Task: estimate the DFT-r2SCAN result for a (100) slab of tetragonal Mn3 Nb5 (space group P4/mmm) (outermost layer half a plane of Nb₂Mn₂, subsurface Nb₃Mn).
Answer: γ_surf 3.02 J/m²

Q: What does DFT-HSE06 give for cubic Au1 Bi1 Mg1 (space group F-43m)?
A: The bandgap calculated with spin–orbit coupling (SOC) is 0.00 eV.

Task: estimate the rVV10 result for orthorhombic copper(II) oxide (space group Pca2₁) (lattice parameters set to SnO values).
Answer: magnetic moment 0.18 μB per atom

Task: estimate the DFT-HSE06 result for a fluorine dopant on an oxygen site (F_O) in cubic calcium scandate (space group Fd-3m) (remark: further charges may be stable).
Answer: trap level E_t − E_v (+/0) 5.52 eV and trap depth E_c − E_t (+/0) 0.05 eV

Task: estimate the DFT-r2SCAN result for orthorhombic strontium lutetium oxide (space group Pnma).
Answer: root-mean-square displacement of Sr along one axis at 0 K 0.038 angstrom, root-mean-square displacement of Lu along one axis at 0 K 0.029 angstrom and root-mean-square displacement of O along one axis at 0 K 0.055 angstrom

Q: What does PET-OMat-S (machine-learned potential) give for rhombohedral Co1 Ir4 (space group R-3m)?
A: The bulk modulus is 295 GPa.

Q: What does DFT-HSE06 give for monoclinic Cl8 K2 Po1 (space group C2/m)?
A: The calculated smallest direct gap is 4.11 eV, the bandgap calculated with spin–orbit coupling (SOC) is 3.18 eV and the calculated minimum direct band gap with spin-orbit coupling is 3.21 eV.

Task: estimate the DFT-r2SCAN result for CsMg6Al5Te14 (space group P1).
Answer: formation energy -0.87 eV atom⁻¹

Q: What does r2SCAN+U give for monoclinic Cd1 O10 P2 V2 (space group P2₁/c)?
A: The J_s is 0.13 T.

Task: estimate the DFT-r2SCAN result for delta-AuSn (space group P6₃/mmc) (+1% uniaxial strain parallel to [11-20]) (remark: doubtful: the k-mesh, or the interpolation on it, may be too coarse; without LO-TO splitting).
Answer: highest phonon wavenumber at q = 0 (without LO–TO splitting) 155 cm-1

Q: What does TM give for trigonal Mg1 S3 Sn2 (space group P-3m1)?
A: The electronic DOS in a window of about ±0.2 eV centered on the Fermi energy is 0.047 states/eV per atom.

Task: estimate the r2SCAN+rVV10 result for monoclinic As2 Ba2 Te5 (space group P2₁).
Answer: formation energy -0.95 eV atom⁻¹

Experimentally, AgBiP2S6 (P-1) has a band gap of 1.7 eV (powder, 295 K, diffuse reflectance).
Q: What does PBE0 give for AgBiP2S6 (space group P-1) (remark: it relaxed far from the starting structure)?
A: The calculated smallest direct gap is 2.99 eV.

Q: What does DFT-r2SCAN give for a (01-12) slab of rhombohedral Al7 Cu2 Y3 (space group R-3m)?
A: The E_vac − E_F is 3.79 eV.

Task: estimate the DFT-r2SCAN result for a (20-1) slab of monoclinic Fe3 Si2 Zr1 (space group C2/m).
Answer: E_vac − E_F 3.62 eV

Q: What does r2SCAN with spin–orbit coupling give for monoclinic K1 Li1 O5 Si2 (space group P2₁)?
A: The valence-band spin splitting is 2 meV and the conduction-electron spin splitting is 0.00 meV.